When iodine trioxide (space group P1̄, #2) is calculated with r2SCAN+rVV10, the volume per atom is 13.4 A^3/atom. We ran r2SCAN+U on copper(II) oxysulfate (space group I4₁/amd, #141) and found that its volume per atom is 10.9 A^3/atom. In the lab, Cu2O(SO4) (C2/m) shows a volume of 11.94 Å³/atom (diffraction). When dithorium triselenide (space group Pnma, #62) is calculated with r2SCAN+rVV10, the volume per atom is 26.1 A^3/atom. When NiAlGe₂ (space group R3̄m, #166) is calculated with DFT (r2SCAN), the volume per atom is 16.7 A^3/atom. When Li₆AuSn (space group R3̄m, #166) is calculated with DFT (r2SCAN), the volume per atom is 16.6 A^3/atom. When Cs₅ScWO₄(BO₃)₂ (space group P2₁, #4) is calculated with DFT (r2SCAN), the volume per atom is 24.8 A^3/atom. When ordered ScSi₀.₅Ge₀.₅ (space group Pm, #6) is calculated with DFT (PBEsol), the volume per atom is 18.1 A^3/atom. When Hf₃SnO₈ (space group P4̄3m, #215) is calculated with PET-OMat-S (machine-learned potential), the volume per atom is 11.2 A^3/atom.